Simulation summary

At the r²SCAN level, Sr2Ni3IrSn4 (space group P-4m2) shows a local magnetic moment on Ir of 0.14 μ_B.
According to r²SCAN, rhombohedral K$_{3}$B$_{6}$O$_{10}$Cl (space group R3m) (at a temperature of 300 K) has a thermal-conductivity-weighted median phonon group velocity of 2.5 km s⁻¹.
At the r²SCAN level, trigonal AlRbCsF$_{6}$ (space group P3m1) shows a volume magnetization μ$_{0M}$ of 0.077 T and a spin polarization P at the Fermi energy of -100 %.
At the r²SCAN level, monoclinic Hf$_{2}$Y$_{2}$N$_{3}$ (space group C2/m) shows a N(E$_{F}$) of 0.29 per eV per atom.
At the r²SCAN with HSE06 band edges level, a sulfur-on-germanium antisite (S$_{\mathrm{Ge}}$) in tetragonal GeSiS$_{4}$ (space group I$\bar{4}$) shows a charge-state transition level (1−/2−) referenced to the VBM of 2.69 eV and a charge-state transition level (1−/2−) under the CBM of 0.89 eV.
According to r²SCAN, monoclinic HfCrCuS$_{4}$ (space group P2) has an electron effective mass m* of 1.20 m_0.
According to r²SCAN, TiN(001) contact to Si(001) with boron substituted for silicon at the interface (incorporated dose: 1.35x10^14 at/cm2) (remark: an idealized interface; this method failed its lab check) has a total energy with the impurity replacing Si in the interior of Si minus that with it at the main interface site of 0.58 eV, a relative energy (Si site in the 7th atomic layer of Si vs. main interface site) of 0.50 eV, a site energy when replacing a host atom in the third silicon atomic layer, with the main interface site taken as zero of 0.19 eV, an E(Si site, 2nd atomic layer of Si) − E(main interface site) of 0.00 eV and an energy of the substitutional solute in the first atomic layer on the Si side, relative to the primary interface site of 0.15 eV.
At the r²SCAN level, monoclinic CoSr$_{5}$P$_{4}$ (space group C2/m) shows a largest atomic magnetic moment of 1.97 μ_B, a volume magnetization μ$_{0M}$ of 0.00 T and an energy of the lowest non-ferromagnetic order relative to the ferromagnetic state of -18 meV per magnetic atom.
At the r²SCAN level, tetragonal Ga$_{2}$Pd$_{2}$Lu (space group I4/mmm) shows a N(E) within ~0.2 eV of E$_{F}$ of 0.547 states/eV per atom, a Drude plasma energy ħω_p averaged over directions of 5.100 eV, a Drude ħω_p (ab-plane component) of 4.798 eV, a Drude plasma frequency for light polarized along c of 5.655 eV, a ρ × λ (directional average) of 12.12 10⁻¹⁶ Ω m² and an in-plane ρ$_{0}$ × λ (⊥ c) of 11.85 10⁻¹⁶ Ω m².
According to r²SCAN+rVV10, a random substitutional alloy of PbSe$_{0.257}$Po$_{0.743}$ (space group Fm$\bar{3}$m) has a mean Pb–Se NN distance of 3.15 Å and a mean Pb–Po NN distance of 3.30 Å.
At the r²SCAN level, CrNiPt (space group Imm2) shows a number of electrons in occupied 3d states per Cr atom of 5.0, a centre of gravity of the occupied Cr 3d states with respect to the Fermi energy of -2.18 eV, a number of electrons in occupied 3d states per Ni atom of 8.8, a centre of gravity of the occupied Ni 3d states with respect to the Fermi energy of -1.68 eV, a number of electrons in occupied 5d states per Pt atom of 8.9 and a centre of gravity of the occupied Pt 5d states with respect to the Fermi energy of -4.01 eV.
At the r²SCAN level, La8IrCu2 (space group C2/m) shows an enthalpy of formation of -0.21 eV atom⁻¹.
According to r²SCAN, monoclinic Ni$_{3}$CoMo (space group Cm) has a N(E$_{F}$) of 0.83 per eV per atom.
According to r²SCAN+rVV10 with HSE06 band edges, a tellurium monovacancy (V$_{\mathrm{Te}}$) in monoclinic Ga$_{2}$Te$_{5}$ (space group Cc) (4a site (0.0, 0.24, 0.73), most favorable growth conditions for the defect) (remark: further charges may be stable) has a formation energy in the +2 charge state with the Fermi level at the valence band maximum of 1.24 eV and a formation energy in the 0 charge state with the Fermi level at the valence band maximum of 1.14 eV.
At the r²SCAN level, tetragonal AuNiSc$_{2}$ (space group P4/mmm) shows a reflectance at 450 nm of 34 %, a reflectance at 550 nm of 33 %, a reflectance at 633 nm of 38 % and a reflectance at 650 nm of 40 %.
According to HSE06, tetragonal PbSn$_{8}$ (space group I4/mmm) has an atomic volume of 27.7 Å^3/atom.
According to r²SCAN, monoclinic La$_{2}$GeS$_{5}$ (space group P2$_{1}$/c) has an electron effective mass along [010] of 1.4 m_0, a CB effective mass m$_{e}$* at 19° from the a* direction of 1.9 m_0 and an effective mass of electrons at an angle of 19° to the crystallographic c axis of 5.3 m_0.
According to r²SCAN, tetragonal Nb$_{2}$La$_{3}$N$_{6}$ (space group I4/mmm) has a N(E$_{F}$) of 0.17 per eV per atom.
According to r²SCAN, URhIn5 (space group P4/mmm) has an average Bader volume per U atom of 23.4 Å³, an average Bader volume per Rh atom of 21.4 Å³ and an average Bader volume per In atom of 23.4 Å³.
According to r²SCAN, Ba3Ir2Ga4 (space group C2/m) has an average Bader charge of Ba of 1.17 e, an average Bader charge of Ir of -1.29 e and an average Bader charge of Ga of -0.23 e.
At the r²SCAN+rVV10 level, tetragonal PbRb$_{2}$I$_{2}$F$_{2}$ (space group I4/mmm) shows an E above hull of 48 meV atom⁻¹, a cohesive energy of 3.39 eV atom⁻¹, a calculated density of 5.11 g/cm^3 and a ΔH$_{f}$ (incl. SOC) of -1.990 eV atom⁻¹.
At the r²SCAN level, orthorhombic Zn$_{5}$Pd$_{3}$ (space group Cmmm) shows an Im ε$_{inter}$ at ħω = 3 eV of 9.2 and an Im ε$_{inter}$ at ħω = 5 eV of 7.1.
According to HSE06+SOC, TiAl3-type Ga$_{3}$Nb has an undoped Seebeck coefficient at 300 K of -7 uV/K, an undoped Seebeck coefficient at 600 K of -1 uV/K and an undoped Seebeck coefficient at 900 K of 6 uV/K.
According to GGA-PBEsol, cubic GaCo$_{4}$Y (space group F$\bar{4}$3m) (uniaxial [001] strain of -2%) has a magnetic moment of 0.67 μ_B/atom. As measured, unstrained GaCo4Y (alloy, P6/mmm) has a saturation moment per atom of 0.7167 μB (4 K, magnetisation to 9 T).
According to r²SCAN, trigonal GaScCu$_{2}$O$_{4}$ (space group P$\bar{3}$m1) has an atomic volume of 11.8 Å^3/atom.
According to GGA-PBEsol, tetragonal Ni$_{2}$MgB$_{2}$ (space group I4/mmm) has a calculated density of 5.578 g/cm^3, a mean nearest-neighbour distance of 2.059 Å, a cell length a of 3.420 Å, a length of lattice vector c of 8.313 Å and an avg. NN distance at the Ni site (4 neighbors) of 2.084 Å.
At the HSE06+D3(BJ) level, a sheet of Ni2SnTe2 (two layers, parallel, Te over Te) shows a N(E) within ~0.2 eV of E$_{F}$ of 0.415 states/eV per atom.
According to r²SCAN, tetragonal Cu$_{3}$CoSc$_{4}$ (space group P4/mmm) has a shear modulus G of 47.0 GPa, a Young's modulus E of 121 GPa, a Poisson's ratio ν of 0.29, a calculated density of 5.36 g/cm^3, a bulk modulus (K) of 96.5 GPa and a universal elastic anisotropy index of 0.07.
According to HSE06, tetragonal Ba$_{2}$SeH$_{2}$ (space group I4/mmm) (+1% (100) biaxial strain, out-of-plane dimension fixed) (remark: without LO-TO splitting) has an ω$_{max}$(Γ) of 839 cm^-1.
At the r²SCAN with HSE06's shift level, HfO$_{2}$–TiO$_{2}$–SiO$_{2}$ glass (63 mol% HfO$_{2}$, 27 mol% TiO$_{2}$, 10 mol% SiO$_{2}$) (remark: a learned potential made the glass) shows a calculated Tauc gap of 4.395 eV and an index of refraction (n) for 633 nm light of 2.107.
At the r²SCAN level, CdBeZn2S4 (space group P3m1) (+2.25% shear strain between [1-100] and [0001]) (remark: without LO-TO splitting) shows an ω$_{max}$(Γ) of 590 cm^-1.
According to r²SCAN+rVV10, orthorhombic PtS$_{2}$ (space group Pbca) has an elastic stiffness C44 of 0.2 GPa, an elastic stiffness C55 of 2.6 GPa and an elastic stiffness C66 of 81.3 GPa.